| crystal | space group | system | functional | remark | highest optical phonon frequency at Γ [cm^-1] | expt. |
|---|---|---|---|---|---|---|
| Ga2CuAgO4 | P-6m2, No. 187 | (0001) plane strained biaxially by -3.6%, remaining dimensions unchanged | r²SCAN | without LO-TO splitting | 789 | - |
| TlIrHfMg | F-43m, No. 216 | - | LDA | without LO-TO splitting | 290 | - |
| YKS2 | R-3m, No. 166 | (11-20) in-plane biaxial strain of +2% | PBEsol | without LO-TO splitting | 264 | - |
| Al2Zn4Ba2SiGe | Amm2, No. 38 | uniaxial strain ε = -0.75% along [001] | PBEsol | without LO-TO splitting | 342 | - |
| Au2BaSiSeS3 | P1, No. 1 | - | r2SCAN+rVV10 | without LO-TO splitting | 504 | - |
| Ga2Au2MgSr | P-3m1, No. 164 | - | HSE06 | without LO-TO splitting | 226 | - |
| ZnCd2Se3 | Cc, No. 9 | - | PBEsol | without LO-TO splitting | 211 | - |
| CdHgO2 | C2/m, No. 12 | - | r²SCAN | without LO-TO splitting | 640 | - |
| TaV2MoC4 | R3m, No. 160 | - | PBEsol | without LO-TO splitting | 710 | - |
| Sn5InIr4TiSc4Li5 | I-4, No. 82 | - | r2SCANh | without LO-TO splitting | 410 | - |
| TiZr3Co4 | Pmmm | - | MACE-MPA-0 (machine-learned potential) | without LO-TO splitting | 214 | - |
| Cd2Zn5Se7 | R3m | - | PBEsol | without LO-TO splitting | 238 | - |
| Ti2SrO5 | Cmcm, No. 63 | - | r²SCAN | without LO-TO splitting | 728 | - |
| 3R-MoSe2 | R3m | +1.5% uniaxial strain along [11-20], other dimensions held | r2SCAN+D3(BJ) | without LO-TO splitting | 351 | MoSe2 (bilayer, P63/mmc): highest zone-centre phonon 354 cm⁻¹ (few layers, 2 layers, 4 K, near-resonant Raman) |
| CaS2 | C2/c, No. 15 | - | r²SCAN | without LO-TO splitting | 454 | - |
| Zn2Cu2La | I4/mmm, No. 139 | (110) in-plane biaxial strain of +1% | PBEsol | without LO-TO splitting | 198 | - |
| CN | Pnnm | -3% biaxial strain in the (010) plane | HSE06 | without LO-TO splitting | 1499 | unstrained CN (Pbca): highest zone-centre phonon 2340 cm⁻¹ (20 K, Raman spectroscopy) |
| AlGa2YN4 | I-4, No. 82 | - | PET-MAD-S 1.6+D3(BJ) (machine-learned potential) | without LO-TO splitting | 682 | - |
| AlCr3 | Fm-3m, No. 225 | fixed Co3Al cell | r²SCAN | doubtful; without LO-TO splitting | 449 | - |
| AlLiS2 | I-42d, No. 122 | - | r²SCAN | without LO-TO splitting | 441 | - |
| AgIn5 | Cmmm | - | PBEsol | without LO-TO splitting | 123 | - |
| CaAl4O7 | C2/c | - | r2SCAN0 | without LO-TO splitting | 970 | - |
| AlNaCs2Br6 | Fm-3m, No. 225 | - | r2SCAN+D3(BJ)-ATM | without LO-TO splitting | 280 | - |
| Mg2Si | Fm-3m | - | vdW-DF-C09 | without LO-TO splitting | 286 | highest zone-centre phonon 267 cm⁻¹ (at 300 K) |
| PtSbSe | Pmn21 | - | PBEsol | without LO-TO splitting | 210 | - |
| CdAu2GeSe2Te2 | Fmm2, No. 42 | - | PET-OMAD-S (machine-learned potential) | without LO-TO splitting | 220 | - |
| BiLiOSe | P4/nmm, No. 129 | - | rVV10 | without LO-TO splitting | 442 | - |
| In3AgLa2 | P3m1, No. 156 | at 1.5 GPa | PET-MAD-S 1.6 (machine-learned potential) | without LO-TO splitting | 166 | - |
| MgCaSrTe3 | C2/c, No. 15 | - | HSE06 | without LO-TO splitting | 221 | - |
| Na4NiP2O7F2 | Imma, No. 74 | - | r2SCAN+U | has imaginary modes; without LO-TO splitting | 1188 | - |
| Ge2Sn4Se5Te | P3m1, No. 156 | (11-20) in-plane biaxial strain of -0.5% | r²SCAN | without LO-TO splitting | 181 | - |
| In2CuPd2 | I4/mmm, No. 139 | - | PET-OMat-S (machine-learned potential) | without LO-TO splitting | 156 | - |